Lattice constant a: calculated and measured

C36 TaCo2 (P63/mmc)
- calculated, DFT (PBEsol): 4.698 Å
- measured: 4.747 Å (C36)

Ti6O (P-31c)
- calculated, r2SCAN meta-GGA: 5.109 Å
- measured: 5.14 Å (diffraction)

PbAl2Si2O8 (P-3)
- calculated, HSE06 hybrid DFT: 5.224 Å
- measured: 5.25 Å (powder XRD)

CuAl2O4 spinel
- calculated, DFT (PBE): 8.166 Å
- calculated, DFT (PBEsol): 8.084 Å
- calculated, HSE06 hybrid DFT: 8.081 Å
- measured: 8.08 Å (powder X-ray diffraction at room temperature)
- measured: 8.06 Å (spinel structure)
- measured: 8.086 Å (cubic spinel, 298 K)

wakefieldite-(Nd) (NdVO4)
- calculated, PBE0: 7.357 Å
- calculated, DFT-LDA: 7.264 Å
- calculated, HSE06 hybrid DFT: 7.358 Å
- measured: 7.331 Å (zircon, powder XRD Rietveld)
- measured: 7.329 Å (zircon)

LuMnO3 (P63cm)
- calculated, PBE0: 6.038 Å
- calculated, DFT (PBEsol): 5.951 Å
- calculated, DFT (PBE): 6.049 Å
- measured: 6.04 Å (single crystal, powder X-ray diffraction of ground crystal)

UO3 (Pm-3m)
- calculated, HSE06 hybrid DFT: 4.108 Å
- calculated, DFT (PBEsol): 4.128 Å
- measured: 4.156 Å (ReO3 type, unstable phase)
- measured: 4.146 Å (δ)
- measured: 4.16 Å (δ, ReO3 type)

Li3Pb (Fm-3m)
- calculated, r2SCAN meta-GGA: 6.645 Å
- calculated, DFT (PBEsol): 6.609 Å
- calculated, DFT (PBE): 6.692 Å
- measured: 6.687 Å (β-Li3Bi type, X-ray diffraction)

BaCd (Pm-3m)
- calculated, r2SCAN meta-GGA: 4.23 Å
- calculated, DFT (PBE): 4.26 Å
- calculated, DFT (PBEsol): 4.15 Å
- measured: 4.213 Å (B2)
- measured: 4.215 Å (bcc)
- measured: 4.207 Å (CsCl type)

Ca5Si3 (I4/mcm)
- calculated, DFT (PBE): 7.638 Å
- calculated, DFT (PBEsol): 7.562 Å
- measured: 7.64 Å (Cr5B3 type, single crystal)
- measured: 7.649 Å (diffraction)

CsCdSb (P4/nmm)
- calculated, r2SCAN meta-GGA: 4.972 Å
- calculated, DFT (PBEsol): 4.896 Å
- measured: 4.888 Å (single crystal, 100 K, single-crystal X-ray diffraction)

ε-Fe2N
- calculated, r2SCAN meta-GGA: 4.951 Å
- measured: 4.787 Å (diffraction)

14H-CdI2 (P3m1)
- calculated, PBE+D3(BJ): 4.245 Å
- measured: 4.24 Å (diffraction)

Ti2N (I41/amd)
- calculated, DFT-LDA: 4.076 Å
- measured: 4.149 Å (powder neutron diffraction)
- measured: 4.14 Å (δ', 298 K, nominal composition, outside single-phase range)
- measured: 4.144 Å (δ')

LaF3 (P63/mmc)
- calculated, HSE06 hybrid DFT: 4.163 Å
- calculated, DFT (PBEsol): 4.124 Å
- measured: 4.149 Å (290 K, Z=2 subcell)
- measured: 4.148 Å (tysonite, hexagonal)

Tl6SeI4 (P4/mnc)
- calculated, HSE06 hybrid DFT: 9.47 Å
- calculated, PBE0: 9.448 Å
- calculated, r2SCAN meta-GGA: 9.333 Å
- measured: 9.18 Å
- measured: 9.178 Å (diffraction)